NaCl (space group P63/mmc)
functional: r2SCAN, harmonic, at constant volume
harmonic phonon specific heat Cph at 298 K using the r2SCAN functional: 47.6 J/(mol K)
experiment: NaCl (Fm-3m): heat capacity 50.5 J/(mol K) (298.15 K, evaluated compilation)

Cu2Se4Si (space group I-42m, #121), +2.4% isotropic strain within the (110) plane
functional: PBEsol+DMFT
Sommerfeld coefficient γ: 13.811 mJ/(mol K²)

Au3GaSr2Zn4 (space group P-4m2, #115)
functional: DFT (r2SCAN)
ΔE_hull: 16 meV/atom
crystal binding energy relative to isolated atoms: 2.77 eV atom⁻¹
total density of states (TDOS) at EF: 0.45 per eV per atom
Sommerfeld parameter γ from the bare DOS at EF: 10.6 mJ/(mol K²)
ρ: 8.68 g/cm^3
DFT+SOC formation energy: -0.522 eV atom⁻¹

NTi (space group P6_3/mmc, #194)
functional: DFT (PBEsol)
S_298.15: 29.28 J/(mol K)
experiment: NTi (Fm-3m): standard entropy 30.235 J/(mol K) (single crystal, 298.15 K)

BaCa3Zn2 (space group C2/m)
functional: DFT (r2SCAN)
ΔE_hull: 35 meV/atom
crystal binding energy relative to isolated atoms: 2.01 eV atom⁻¹
total density of states (TDOS) at EF: 0.86 per eV per atom
Sommerfeld parameter γ from the bare DOS at EF: 12.18 mJ/(mol K²)
ρ: 2.99 g/cm^3

I6MnNaRb2 (space group R-3m, #166)
functional: r2SCAN+U+rVV10
ΔE_hull: 94 meV/atom
total density of states (TDOS) at EF: 0.35 per eV per atom
Sommerfeld parameter γ from the bare DOS at EF: 8.2 mJ/(mol K²)
ρ: 4.19 g/cm^3
DFT+SOC formation energy: -1.146 eV atom⁻¹

Al2CoIr (space group P4/mmm, #123), +2% isotropic strain within the (001) plane
functional: PBEsol+DMFT
Sommerfeld coefficient γ: 6.712 mJ/(mol K²)

Ag8Al6F32InMo (space group P-1, #2)
functional: a learned potential, harmonic, on a structure that the potential relaxed and DFT didn't
MLIP ratio of the top to the bottom of the first phonon gap (1 if gapless): 1.02
zero-point vibrational energy (ZPVE) from a machine-learning interatomic potential: 54.6 meV/atom
vibrational entropy at 298 K by a learned potential: 1234 J/(mol K)

NbPd(110) slab (space group P4/mmm, #123), 11.8 Å slab
functional: PBEsol+DMFT
Sommerfeld coefficient γ: 5.304 mJ/(mol K²)

Fe4MoTa (space group P-3m1, #164), +2.4% isotropic strain within the (0001) plane
functional: PBEsol+DMFT
Sommerfeld coefficient γ: 32.070 mJ/(mol K²)

antiperovskite AlCCe3
functional: DFT (r2SCAN)
ΔE_hull: 0.0 meV/atom
crystal binding energy relative to isolated atoms: 4.96 eV atom⁻¹
total density of states (TDOS) at EF: 0.82 per eV per atom
Sommerfeld parameter γ from the bare DOS at EF: 9.60 mJ/(mol K²)
ρ: 6.15 g/cm^3

NbS10Sn2Ti2 (space group C2/m, #12)
functional: PBEsol+DMFT
Sommerfeld coefficient γ: 6.75 mJ/(mol K²)